AlB2-type HfB2 in P6/mmm, at 300 K by r2SCAN (remark: metallic, and in good metals electrons carry most of the heat; the lattice part leaves out scattering by electrons, so may be too high) => electronic heat conductivity λe at 300 K by the Wiedemann–Franz–Lorenz law 140 W/m-K, κL 100 W/m-K, isotopically pure lattice thermal conductivity 130 W/m-K, κL at 100 nm grain size 34 W/m-K, lattice heat diffusivity 39 mm²/s, CV 2.70 MJ/(m³ K), heat-capacity-weighted anharmonic linewidth-to-frequency ratio in percent 0.23; vs measured: thermal conductivity = 104 W/(m K) (highest literature value, may be lowered by porosity and impurities)
SrGaGe in P63/mmc by r2SCAN (remark: metallic, and in good metals electrons carry most of the heat) => electronic heat conductivity λe at 300 K by the Wiedemann–Franz–Lorenz law 7.0 W/m-K, bulk/shear modulus ratio 1.28, longitudinal sound velocity 4.50 km/s, transverse elastic wave velocity vt 2.79 km/s, vm 3.07 km/s, T_Debye 313 K, theoretical minimum κL 0.66 W/m-K; vs measured: SrGaGe (alloy, P6/mmm): Debye temperature = 250 K (calorimetric, T^3 term of normal-state low-temperature heat capacity)
Ti6Ge5 in Ibam, at 300 K by r2SCAN (remark: metallic, and in good metals electrons carry most of the heat; the lattice part leaves out scattering by electrons, so may be too high) => electronic heat conductivity λe at 300 K by the Wiedemann–Franz–Lorenz law 4.2 W/m-K, κL 5.9 W/m-K, isotopically pure lattice thermal conductivity 6.3 W/m-K, κL at 100 nm grain size 4.2 W/m-K, lattice heat diffusivity 2.5 mm²/s, CV 2.39 MJ/(m³ K), heat-capacity-weighted anharmonic linewidth-to-frequency ratio in percent 0.63
A15 V3Ir by r2SCAN (remark: metallic, and in good metals electrons carry most of the heat) => electronic heat conductivity λe at 300 K by the Wiedemann–Franz–Lorenz law 44 W/m-K, bulk/shear modulus ratio 1.92, longitudinal sound velocity 6.40 km/s, transverse elastic wave velocity vt 3.55 km/s, vm 3.96 km/s, T_Debye 495 K, theoretical minimum κL 1.3 W/m-K; vs measured: Debye temperature = 460 K (A15)